compound & space group & case & method & remark & result & expt. \\
\hline
SrGaSiH & P3m1, no. 156 & -1% biaxial strain in the (0001) plane & PBE & - & hole effective mass m$_h$* harmonically averaged over directions 0.557 m_0; strain energy per atom 2.242 meV per atom; average in-plane stress (tensile positive) -1.675 GPa & - \\
GaAl$_2$N$_3$ & P3m1, no. 156 & -1% biaxial strain in the (0001) plane & PBEsol & - & VRH shear modulus G 114.0 GPa; Hill Young's modulus E$_H$ 289.8 GPa; elastic constant C$_{11}$ 407.1 GPa; elastic constant C$_{12}$ 136.3 GPa; elastic constant C$_{13}$ 92.44 GPa & - \\
RbAg$_3$Te$_2$ & C2/m, no. 12 & - & HSE06 & - & calculated band gap 0.95 eV & - \\
titanium(III) nitride & - & - & PW91 & - & density of states within about 0.2 eV of the Fermi energy 0.409 states/eV per atom; ⟨v$_F$⟩ 7.223 10⁵ m/s; free-carrier plasma energy averaged over all directions 7.842 eV; ⟨ρλ⟩ (orientational average) 5.958 10⁻¹⁶ Ω m² & plasma energy = 7 eV \\
Cs$_2$TeI$_2$Cl$_4$ & I4/mmm, no. 139 & - & r2SCAN+rVV10 & - & theoretical density 4.07 g/cm³; decomposition energy ΔE$_d$ (compound minus competing phases) 18 meV per atom; cohesive energy per atom 2.73 eV/atom & - \\
LiAl$_3$Ti$_2$O$_9$ & P3, no. 143 & - & HSE06 & - & calculated smallest direct gap 5.09 eV & - \\
ZrVC & R3m & - & PBEsol & - & atomic volume 13.5 Å^3/atom & - \\
BaCoO3 & Cmc21 & - & r2SCAN+U & - & theoretical density 4.77 g/cm³ & BaCoO3 (BaNiO3 type, P63/mmc): density = 6.1 g/cm³ \\
TiO2(B) & C2/m & - & r2SCAN+U & - & theoretical density 3.70 g/cm³; decomposition energy ΔE$_d$ (compound minus competing phases) 7 meV per atom & density = 3.73 g/cm³ (TiO2(B), monoclinic) \\
ScMg$_2$Al$_{20}$ & Cmmm, no. 65 & - & r2SCAN & - & heat of formation -0.05 eV/atom & - \\
zinc monoselenide & - & - & PET-OMat-S (machine-learned potential) & - & atomic volume 23.6 Å^3/atom & volume = 22.76 Å³/atom (diffraction) \\
CsMnVF$_6$ & Imma, no. 74 & - & r2SCAN+U & - & maximum local magnetic moment 4.21 μB; magnetisation μ$_{0M}$ 0.00 T; energy advantage of parallel spin alignment over the best alternative arrangement -4 meV per magnetic atom & - \\
OsIrBeB$_2$ & P4/nmm, no. 129 & wavelength: 633, thickness: 10 & r2SCAN & - & minimum plasma energy over polarizations 0.31 eV; optical reflectivity at a wavelength of 633 nm 41 %; localized surface plasmon resonance quality factor −ε$_1$/ε$_2$ at 633 nm 0.00; lightness in CIE L*a*b* colour space 70; color coordinate a* -1; b* 4 & - \\
ZnHgSe$_2$ & P$\bar{4}$m2, no. 115 & - & PBE & - & ΔE$_{mix}$ vs. F$\bar{4}$3m ZnSe and F$\bar{4}$3m HgSe 18.16 meV per atom & - \\
D03 Cu$_3$Sn & - & - & PBEsol & - & density of states within about 0.2 eV of the Fermi energy 0.211 states/eV per atom; ⟨v$_F$⟩ 12.42 10⁵ m/s; free-carrier plasma energy averaged over all directions 7.752 eV; ⟨ρλ⟩ (orientational average) 9.989 10⁻¹⁶ Ω m² & - \\
Li$_4$Ga$_2$Si$_2$O$_9$ & P1, no. 1 & - & r2SCAN & - & theoretical density 3.31 g/cm³; decomposition energy ΔE$_d$ (compound minus competing phases) 40 meV per atom; cohesive energy per atom 5.28 eV/atom & - \\
Cr5O8 & C2/m & - & r2SCAN & - & atomic volume 9.7 Å^3/atom & - \\
MoNi$_2$B & Pnma, no. 62 & - & r2SCAN & the magnetic order is undecided & maximum local magnetic moment 0.11 μB; magnetisation μ$_{0M}$ 0.10 T; absolute DOS spin polarization at E$_F$ 17 %; energy advantage of parallel spin alignment over the best alternative arrangement 1 meV per magnetic atom & - \\
Li$_2$PdO$_2$ & Immm, no. 71 & - & PBEsol & - & atomic volume 10.3 Å^3/atom & volume = 10.41 Å³/atom (diffraction) \\
Cs$_2$CdGe$_4$ & Imm2, no. 44 & gap: HSE06, wavelength: 1550, thickness: 500 & r2SCAN+rVV10 with independent particles and HSE06's gap, at 1550 nm & - & sub-direct-gap refractive index n(1550 nm) 2.78; birefringence Δn at 1550 nm for a photon energy below the direct gap 0.671 & - \\
TaFe$_2$ & I4/mmm, no. 139 & - & r2SCAN & - & current spin polarization 13 %; smallest principal value of the plasma frequency tensor 4.69 eV; largest principal value of the plasma frequency tensor 4.90 eV; ρλ product 12.1 10⁻¹⁶ Ω m²; product of bulk resistivity and mean free path along the most favourable axis 11.9 10⁻¹⁶ Ω m²; resistivity times electron mean free path along the axis where the product is largest 12.5 10⁻¹⁶ Ω m² & - \\
Ca$_2$PdPt$_2$Be & Pbcm, no. 57 & - & r2SCAN & - & heat of formation -0.84 eV/atom & - \\
CaTiTeO6 & Pc & - & r2SCAN & - & theoretical density 4.77 g/cm³; decomposition energy ΔE$_d$ (compound minus competing phases) 105 meV per atom; cohesive energy per atom 5.24 eV/atom & - \\
RuRhAgCu & F$\bar{4}$3m, no. 216 & - & MACE-MPA-0 (machine-learned potential) & without LO-TO splitting & highest Γ-point phonon frequency 201 1/cm & - \\
KHf$_2$N$_3$ & P$\bar{3}$m1, no. 164 & - & r2SCAN & - & theoretical density 8.75 g/cm³; decomposition energy ΔE$_d$ (compound minus competing phases) -135 meV per atom; cohesive energy per atom 6.27 eV/atom & - \\
Na$_2$BaCdP$_2$ & Pmc2$_1$, no. 26 & - & HSE06 & - & calculated smallest direct gap 0.89 eV & - \\
Ba$_2$Al$_2$GeSi & P$\bar{6}$m2, no. 187 & - & r2SCAN & - & theoretical density 4.22 g/cm³; decomposition energy ΔE$_d$ (compound minus competing phases) 4 meV per atom; cohesive energy per atom 3.82 eV/atom; DOS(E$_F$) 0.46 per eV per atom & - \\
aluminum orthophosphate & I$\bar{4}$, no. 82 & - & HSE06 & - & atomic volume 15.8 Å^3/atom & AlPO4 (P3121): volume = 12.89 Å³/atom (diffraction) \\
Pb2ZrTiO6 & Pmm2 & - & rVV10+U & - & average electron effective mass 0.32 m_0 & - \\
Ba$_3$TeF$_4$ & P4/mmm, no. 123 & - & r2SCAN+rVV10 & - & heat of formation -3.71 eV/atom & - \\
AlAg & C2/m, no. 12 & -1% biaxial strain in the (100) plane & PET-MAD-S 1.6 (machine-learned potential) & - & strain energy per atom 1.299 meV per atom; average in-plane stress (tensile positive) -1.283 GPa & - \\
Cs2Pb2O3 & I213 & - & r2SCAN & - & theoretical density 6.37 g/cm³; decomposition energy ΔE$_d$ (compound minus competing phases) -52 meV per atom; cohesive energy per atom 3.61 eV/atom & - \\